First-principles data

LiYSe2 (space group R-3m); DFT (PBEsol); lowest q = 0 optical phonon frequency ν_opt (minus sign if imaginary): 130.2 cm^-1; mean coefficient of linear thermal expansion at T = 300 K: 20.74 10⁻⁶/K; linear thermal expansion coefficient perpendicular to the c axis at 300 K: 16.60 10⁻⁶/K; linear expansion coefficient α∥c at 300 K: 29.03 10⁻⁶/K; overall Grueneisen parameter (T = 300 K): 1.568; Cp at 300 K: 97.80 J/(mol K)
VRuSi (space group F-43m); PET-OMAD-S (machine-learned potential); lowest q = 0 optical phonon frequency ν_opt (minus sign if imaginary): 232.7 cm^-1; mean coefficient of linear thermal expansion at T = 300 K: 8.152 10⁻⁶/K; overall Grueneisen parameter (T = 300 K): 1.977; Cp at 300 K: 68.73 J/(mol K); entropy at 298.15 K: 82.23 J/(mol K)
Sr3CaSnO6 (space group R-3c); PBEsol, harmonic; upper bound over lower bound of the lowest phononic bandgap from DFT-PBEsol (taken as 1 without a gap): 1; ZPE (PBEsol): 50.7 meV/atom; PBEsol vibrational entropy S_vib at 298 K: 266 J/(mol K); vibrational heat capacity at 298 K from PBEsol harmonic phonon calculations: 232 J/(mol K)
CsNbB2O6 (space group Cm), element: Cs; PBEsol, harmonic; upper bound over lower bound of the lowest phononic bandgap from DFT-PBEsol (taken as 1 without a gap): 1.24; ZPE (PBEsol): 92.0 meV/atom; PBEsol vibrational entropy S_vib at 298 K: 211 J/(mol K); Cs-projected mean phonon frequency from PBEsol: 50 cm^-1; mean force constant of Cs (PBEsol): 23 N/m
Cu3Si5P8 (space group C2); PBEsol, quasi-harmonic to first order, at constant pressure, with the electrons' part, if any; molar heat capacity Cp at 300 K using the PBEsol functional: 336 J/(mol K)
GaBP2 (space group P3m1); DFT (PBEsol); lowest q = 0 optical phonon frequency ν_opt (minus sign if imaginary): 115.0 cm^-1; mean coefficient of linear thermal expansion at T = 300 K: 4.137 10⁻⁶/K; linear thermal expansion coefficient perpendicular to the c axis at 300 K: 4.504 10⁻⁶/K; linear expansion coefficient α∥c at 300 K: 3.404 10⁻⁶/K; overall Grueneisen parameter (T = 300 K): 0.669; Cp at 300 K: 77.04 J/(mol K)
GdPd6Ag (space group Fm-3m); PBEsol, harmonic; upper bound over lower bound of the lowest phononic bandgap from DFT-PBEsol (taken as 1 without a gap): 1; ZPE (PBEsol): 23.5 meV/atom; PBEsol vibrational entropy S_vib at 298 K: 313.6 J/(mol K)
IrAsS (space group Pmn2_1), temperature: 300; self-consistent phonons (a learned potential corrected by PBEsol, on DFT's structure as the potential relaxed it when warm); S_vib(300 K) from SCPH with a PBEsol-corrected MLIP: 74.1 J/(mol K); lowest dynamically stable temperature from SCPH with a PBEsol-corrected potential: 0.0 K
wurtzite MgS (space group P63mc); DFT (PBEsol); lowest q = 0 optical phonon frequency ν_opt (minus sign if imaginary): 85.11 cm^-1; overall Grueneisen parameter (T = 300 K): 0.449; Cp at 300 K: 43.98 J/(mol K); entropy at 298.15 K: 52.30 J/(mol K) [experimental value: MgS (Fm-3m): heat capacity = 45.6 J/(mol K) (298.15 K, evaluated compilation); MgS (niningerite, Fm-3m): standard entropy = 50.3 J/(mol K) (298.15 K)]
Y2ZrO5 (space group P2_1/m); PBEsol, harmonic; upper bound over lower bound of the lowest phononic bandgap from DFT-PBEsol (taken as 1 without a gap): 1; ZPE (PBEsol): 61.8 meV/atom; PBEsol vibrational entropy S_vib at 298 K: 161.6 J/(mol K); vibrational heat capacity at 298 K from PBEsol harmonic phonon calculations: 157.6 J/(mol K)
rock-salt potassium bromide (KBr); PET-OMAD-S (machine-learned potential); mean coefficient of linear thermal expansion at T = 300 K: 42.17 10⁻⁶/K; overall Grueneisen parameter (T = 300 K): 1.628; Cp at 300 K: 52.12 J/(mol K); entropy at 298.15 K: 97.70 J/(mol K) [experimental value: linear thermal expansion coefficient = 38.5 10⁻⁶/K (cubic, 300 K), Grüneisen parameter = 1.45 (298 K, thermodynamic Grüneisen parameter), heat capacity = 53.62 J/(mol K) (298 K), standard entropy = 95.9 J/(mol K) (cubic, 298 K)]
BrF5 (bromine(V) fluoride) (space group I4); r²SCAN+rVV10, harmonic, at constant volume; harmonic vibrational heat capacity at 298 K calculated with r2SCAN: 119.4 J/(mol K)
Ir3Ni (space group P-6m2); DFT (PBEsol); lowest q = 0 optical phonon frequency ν_opt (minus sign if imaginary): 84.64 cm^-1; mean coefficient of linear thermal expansion at T = 300 K: 7.012 10⁻⁶/K; linear thermal expansion coefficient perpendicular to the c axis at 300 K: 5.722 10⁻⁶/K; linear expansion coefficient α∥c at 300 K: 9.591 10⁻⁶/K; overall Grueneisen parameter (T = 300 K): 2.347; Cp at 300 K: 100.32 J/(mol K)
rock-salt columbium carbide (NbC); PET-OMAD-S (machine-learned potential); mean coefficient of linear thermal expansion at T = 300 K: 8.560 10⁻⁶/K; overall Grueneisen parameter (T = 300 K): 2.392; Cp at 300 K: 38.44 J/(mol K); entropy at 298.15 K: 40.44 J/(mol K) [experimental value: linear thermal expansion coefficient = 6.84 10⁻⁶/K (face-centred cubic), heat capacity = 37.32 J/(mol K) (300 K), standard entropy = 37.26 J/(mol K) (298 K)]
Ir2ZnAl (space group Fm-3m), element: Zn; PBEsol, harmonic, at constant volume; vibrational heat capacity at 298 K from PBEsol harmonic phonon calculations: 91.6 J/(mol K)
SrGaGeH (space group P3m1); DFT (PBEsol); lowest q = 0 optical phonon frequency ν_opt (minus sign if imaginary): 118.9 cm^-1; mean coefficient of linear thermal expansion at T = 300 K: 14.67 10⁻⁶/K; linear thermal expansion coefficient perpendicular to the c axis at 300 K: 10.69 10⁻⁶/K; linear expansion coefficient α∥c at 300 K: 22.64 10⁻⁶/K; overall Grueneisen parameter (T = 300 K): 1.234; Cp at 300 K: 78.64 J/(mol K)
LiSmSiO4 (space group I-4); PBEsol, harmonic, at constant volume; vibrational heat capacity at 298 K from PBEsol harmonic phonon calculations: 119.7 J/(mol K)
Ir2BeGa (space group Fm-3m); PBEsol, harmonic; upper bound over lower bound of the lowest phononic bandgap from DFT-PBEsol (taken as 1 without a gap): 1.28; ZPE (PBEsol): 39.0 meV/atom; PBEsol vibrational entropy S_vib at 298 K: 117.2 J/(mol K); vibrational heat capacity at 298 K from PBEsol harmonic phonon calculations: 90.4 J/(mol K)
KLa2CuTeS3 (space group Cmcm), element: Cu; a learned potential, harmonic, at constant volume, on a structure that the potential relaxed and DFT didn't; MLIP harmonic CV(298 K): 189.6 J/(mol K)
Mg3CdTe4 (space group P-43m); DFT (PBEsol); mean coefficient of linear thermal expansion at T = 300 K: 3.953 10⁻⁶/K; overall Grueneisen parameter (T = 300 K): 0.381; Cp at 300 K: 189.76 J/(mol K); entropy at 298.15 K: 328.16 J/(mol K)
NaRh2As2 (space group I4/mmm), element: Na; PBEsol, harmonic; upper bound over lower bound of the lowest phononic bandgap from DFT-PBEsol (taken as 1 without a gap): 1.17; ZPE (PBEsol): 30.1 meV/atom; PBEsol vibrational entropy S_vib at 298 K: 177.0 J/(mol K); Na-projected mean phonon frequency from PBEsol: 121 cm^-1; mean force constant of Na (PBEsol): 21 N/m
Ga3AlP4 (space group R3m); DFT (PBEsol); entropy at 298.15 K: 198.00 J/(mol K)
BN (space group F-43m); DFT (PBEsol); mean coefficient of linear thermal expansion at T = 300 K: 1.626 10⁻⁶/K; overall Grueneisen parameter (T = 300 K): 0.826; Cp at 300 K: 16.216 J/(mol K); entropy at 298.15 K: 6.618 J/(mol K) [experimental value: linear thermal expansion coefficient = 3.5 10⁻⁶/K (zincblende, 273 to 673 K), heat capacity = 15.96 J/(mol K) (300 K, handbook value); BN (P63/mmc): standard entropy = 15 J/(mol K) (298.15 K, evaluated compilation)]
SrPd2As2 (space group I4/mmm); PBEsol with the coupling to phonons; electronic specific heat coefficient γ: 7.35 mJ/(mol K²) [experimental value: Sommerfeld coefficient = 6.45 mJ/(mol K²) (at low temperatures, from the normal-state heat capacity, on a single crystal)]